DFT results

Task: estimate the r²SCAN+U result for Cu5Zn4Te3O18 in C2/c.
Answer: electrons per atom (filled shells, Te 5p) 1.2, band centre from the valence band top (filled shells, Te 5p) -6.04 eV, electrons per atom (filled shells, O 2p) 5.2 and band centre from the valence band top (filled shells, O 2p) -3.26 eV

Q: What does r²SCAN + SOC give for electrons as charge carriers in ordered BeSnAs0.5P1.5 in C2 (remark: The undoped crystal's own electrons and holes change the coefficient by 10 μV/K or more up to 10¹⁸ per cm³ at 900 K, and the second set's often at heavier doping and lower temperature too. Those values hang on the gap, and on giving electrons and holes the same relaxation time. r2SCAN usually makes a gap too narrow. HSE06 gives these bands a gap of 1.44 eV)?
A: The highest power factor over relaxation time (with a coefficient of at least 100 microvolt per K, 300 K) is 7.2 ×10¹⁰ W/(m K² s) and the highest power factor over relaxation time (with a coefficient of at least 100 microvolt per K, 600 K) is 24 ×10¹⁰ W/(m K² s).

Task: estimate the r²SCAN + SOC result for CaZn2N2 in P-3m1.
Answer: undoped Seebeck coefficient (600 K) -597 μV/K and undoped Seebeck coefficient (900 K) -387 μV/K

Q: What does r²SCAN+rVV10 give for Ca(OH)2(0001)/Ni(111) (remark: an idealized interface; this method failed its lab check)?
A: The inverse interface capacitance with relaxed ions is -5.5 m²/F and the added equivalent oxide thickness with relaxed ions is -1.9 Å.

Task: estimate the HSE06 + SOC result for SrPtSi in P213.
Answer: undoped Seebeck coefficient (300 K) 6 μV/K, undoped Seebeck coefficient (600 K) 13 μV/K and undoped Seebeck coefficient (900 K) 20 μV/K

Task: estimate the r²SCAN result for Mg3TiNi2 in Fd-3m.
Answer: magnetic moment 0.00 μB per atom

Q: What does r²SCAN+rVV10 give for Ba3BiO3Cl3 in Pnma?
A: The electron mass (along a) is 2.7 m_e, the electron mass (along b) is 19 m_e and the electron mass (along c) is 27 m_e.

Task: estimate the MACE-MPA-0 (machine-learned potential) result for W3AgO8 in C2/m.
Answer: bulk modulus 11 GPa

Q: What does HSE06 + SOC give for a GaAs0.4375P0.5625/Al0.375Ga0.625P heterostructure grown on Al0.375Ga0.625P(110)?
A: The electron barrier from the first layer into the second is -0.152 eV, the hole barrier from the first layer into the second is 0.597 eV, the theoretical first layer's gap is 1.786 eV and the theoretical second layer's gap is 2.232 eV.

Task: estimate the r²SCAN result for LiPrHf2N4 in Cmcm.
Answer: electron mass (along a) 0.25 m_e, electron mass (along c) 0.48 m_e and electron mass (along b) 0.60 m_e

Q: What does vdW-DF-cx give for VTe2 in P-6m2?
A: The magnetic moment is 0.31 μB per atom.

Q: What does r²SCAN+U give for CuAlO3 in Fddd?
A: The shear modulus is 103 GPa and the Young's modulus is 255 GPa.

Q: What does r²SCAN-L give for Na5Al3F14 in P4/mnc?
A: The volume is 11.4 Å³ per atom.
Experiment gives it a volume of 11.63 Å³/atom (diffraction).

Task: estimate the HSE result for Al(NO3)(SeO4)·7H2O in P-1.
Answer: theoretical least direct gap 5.93 eV and theoretical band gap with spin-orbit coupling 5.90 eV

Task: estimate the r²SCAN+U+rVV10 result for O1-CoO2 in P-3m1.
Answer: energy above hull 201 meV/atom and density 5.11 g/cm³

Q: What does r²SCAN give for Zr2Rh5Ga in Pbam?
A: The colour CIELAB (L*) is 79, the colour CIELAB (a*) is -1, the colour CIELAB (b*) is -1 and the colour CIELAB (C*) is 1.

Q: What does r²SCAN give for Sc4Rh2Ag in R-3m?
A: The elastic constant (C11) is 144 GPa, the elastic constant (C12) is 84.5 GPa, the elastic constant (C13) is 85.9 GPa, the elastic constant (C33) is 141 GPa, the elastic constant (C44) is 45.7 GPa and the elastic constant (C14) is 15.0 GPa.

Task: estimate the r²SCAN result for La6CoNi2 in P21/c.
Answer: mean Bader charge (La) 0.78 e, mean Bader charge (Co) -1.48 e and mean Bader charge (Ni) -1.62 e

Task: estimate the HSE result for SrCr(AsO4)2 in C2/m.
Answer: theoretical band gap 2.36 eV

Task: estimate the WC result for MgPd2Ga in Fm-3m.
Answer: density of states within about 0.2 eV of the Fermi level 0.387 states/eV per atom, mean Fermi velocity 8.875 10⁵ m/s, elastic constant C11 149.7 GPa and elastic constant C12 130.7 GPa

Task: estimate the GW (G₀W₀@PBEsol) result for YAgSSe in Cmm2.
Answer: theoretical smallest direct gap 1.705 eV

Q: What does r²SCAN+rVV10 give for Cs2O(0001)/BaWO4(112)?
A: The work of separation is 0.31 J/m², the shortest distance across is 3.11 Å and the interface dipole is -0.70 eV.

Q: What does HSE give for Cr2NiCu in P4/mmm?
A: The theoretical band gap is 0.00 eV.

Q: What does r²SCAN give for Y3CoGa3Sn2 in P-62m?
A: The unscreened plasma energy of free electrons is 2.93 eV, the lowest plasmon is 14.22 eV, the sunlight absorbed by an opaque piece is 48 %, the daylight through a 10 nm film is 18 %, the width of hyperbolic range is 0.00 eV and the mean interband ε2 from 800 to 2500 nm is 20.

Q: What does r²SCAN give for LaRu2In2B in P4/mmm?
A: The plasma frequency is 2.63 eV, the rms Fermi velocity is 4.04 ×10⁵ m/s, the resistivity times mean free path is 30.6 ×10⁻¹⁶ Ω m², the lowest plasma frequency is 2.43 eV, the highest plasma frequency is 3.00 eV and the resistivity times mean free path along best axis is 27.3 ×10⁻¹⁶ Ω m².

Q: What does r²SCAN+U+rVV10 give for Tl3WBr2Cl6 in P-1?
A: The electron mass (at 17° from the normal to the ab plane) is 0.83 m_e, the electron mass (at 19° from [1−10]) is 1.7 m_e and the electron mass (at 15° from [110]) is 3.2 m_e.

Task: estimate the r²SCAN result for Y3FeGa3Sn2 in P-62m.
Answer: states at the Fermi level per eV per atom of its element (Y 4d) 0.37, states at the Fermi level per eV per atom of its element (Fe 3d) 0.94, states at the Fermi level per eV per atom of its element (Ga 4s) 0.013, states at the Fermi level per eV per atom of its element (Ga 4p) 0.053, states at the Fermi level per eV per atom of its element (Sn 5s) 0.002 and states at the Fermi level per eV per atom of its element (Sn 5p) 0.073

Q: What does r²SCAN+rVV10 give for a-Ge22As31Te47 (at.%) (remark: a learned potential made the glass)?
A: The harmonic heat capacity (500 K) is 0.248 J/(g K) and the harmonic heat capacity (600 K) is 0.249 J/(g K).

Task: estimate the r²SCAN result for K3NaIr2O9 in P63/mmc.
Answer: magnetic moment 0.00 μB per atom

Q: What does r²SCAN give for UMnAl2 in Cmcm?
A: The quadrupole coupling size (Al) is 2.71 MHz and the highest NQR line (Al) is 0.777 MHz.

Q: What does r²SCAN+rVV10 give for a chemically disordered alloy of Sn0.758Si0.242Se2 in P-3m1?
A: The formation energy is -0.41 eV per atom.

Task: estimate the r²SCAN+rVV10 result for CuScS2(11-20)/TiPtSn(100).
Answer: work of separation 1.96 J/m², shortest distance across 2.48 Å and interface dipole -0.116 eV